Calculated properties

formula	space group	case	method	remark	calculated band gap [eV]	experiment
CaYRu2Si2	P4mm	-	DFT (r2SCAN)	-	0.00	-
Ca2Au7In	P-4m2	-	hybrid DFT (HSE06)	-	0.00	-
MgCl2	P6_3mc	-	HSE06+D3(BJ)	-	7.07	MgCl2 (R-3m): band gap = 9.2 eV
FrLaZnSe3	Cmcm	-	hybrid DFT (HSE06)	-	2.98	-
CdGaAlSe3Te	P1	-	M06	-	2.98	-
Rb2NbSeCl5	I4mm	external pressure of 6 GPa	HSEsol	-	2.15	-
AgInMoO5	C2/c	-	DFT (r2SCAN)	-	1.97	-
delafossite CuGaO2	R-3m	+3.38% shear strain between [1-100] and [0001]	hybrid DFT (HSE06)	doubtful: the k-points may have missed a band edge, or a crossing of bands	2.42	unstrained CuGaO2 (R-3m): band gap = 2.55 eV (powder, optical absorption)